The ionization energy of Na is 5.14 eV. The measured ionization energy of U is 6.19 eV. The measured ionization energy of Ar is 15.76 eV. In the gas phase, Cd has an ionization energy of 8.99 eV as a free atom. The ionization energy of Cl is 12.97 eV. What is the ionization energy of Eu? It is 5.67 eV.